Calculated properties

r²SCAN+U predicts that CrNbV2O8 [Cm] has an E$_f$ of -2.59 eV atom⁻¹.
HSE06 predicts that cubic Ca$_3$NSb [Pm$\bar{3}$m, No. 221] (-0.8% uniaxial deformation along [001]) has a calculated minimum direct energy gap of 1.058 eV.
r²SCAN+D4 gives Bi2Sb2Te3Se3 [R-3m] a net spin moment of 0.00 μB/atom.
r²SCAN+rVV10 predicts that cubic double perovskite Ba$_2$ScTaO$_6$ has a net spin moment of 0.00 μB/atom.
rigid-ion Morse (force field) gives Cu2O [Pn-3m] (+0.5% uniaxial strain along [001]) (remark: without LO-TO splitting) a highest-frequency Γ mode without LO–TO splitting of 710 cm-1. In experiments on unstrained Cu2O (cuprite, Pn-3m), the highest zone-centre phonon is 605 cm⁻¹ (single crystal, infrared reflectance with Kramers-Kronig transformation).
r²SCAN+rVV10 predicts that hexagonal MoPo$_2$Te$_2$ [P$\bar{6}$m2, No. 187] has a net spin moment of 0.00 μB/atom.
r2SCAN predicts that rhombohedral Na$_4$Nb$_3$SbO$_{12}$ [R3c, No. 161] has a maximum longitudinal piezoelectric stress coefficient of 2.97 C/m², a highest longitudinal piezoelectric charge constant of 16.4 pC/N, a maximum longitudinal piezoelectric voltage coefficient of 37.7 mV m/N, a largest shear component of the piezoelectric tensor d$_{ij}$ of 30.6 pC/N, a hydrostatic charge constant (d$_h$) of 9.8 pC/N and a maximum electromechanical coupling coefficient k_t² of 9.0 %.
r²SCAN+U predicts that tetragonal CsBa$_2$Fe$_2$F$_{11}$ [I4/mmm, No. 139] has a max. atomic moment of 4.06 Bohr magnetons, a magnetization of 0.00 T and a FM stabilisation energy against the most favourable competing order of -27 meV per magnetic atom.
r2SCAN gives cubic Tl$_2$GeF$_6$ [Fm$\bar{3}$m, No. 225] a net spin moment of 0.00 μB/atom.
MEAM (force field) gives rock-salt TiC (strained +2.25% in shear between [110] and [001]) a lowest optical phonon frequency at Γ (imaginary shown as negative) of 687.6 cm-1.
PBEsol gives rhombohedral NaTlO$_2$ [R$\bar{3}$m, No. 166] (-3% equibiaxial strain in (0001)) a calculated band-gap energy of 0.71 eV.
r²SCAN+rVV10 predicts that orthorhombic Ba$_2$Cd$_3$Al [Pma2, No. 28] has a ρ$_{calc}$ of 5.87 g/cc, an energy above the convex hull of competing phases of 24 meV per atom, a cohesive energy of 2.36 eV atom⁻¹ and a DOS(E$_F$) of 0.72 per eV per atom.
LDA gives a sheet of TaSTe [R3m] (1 layer) a mean density of states in a window of roughly ±0.2 eV centred on E$_F$ of 0.777 states/eV per atom.
r²SCAN+U predicts that hexagonal Sr$_3$CoO$_5$ [P6$_3$, No. 173] has an atomic volume of 15.6 Å³ per atom.
HSE06 gives monoclinic Ag$_2$PS$_3$ [C2/m, No. 12] a calculated band-gap energy of 2.56 eV.
PBE+D3(BJ) gives rhombohedral CdCl$_2$ [R$\bar{3}$m, No. 166] a static k value of 7.0.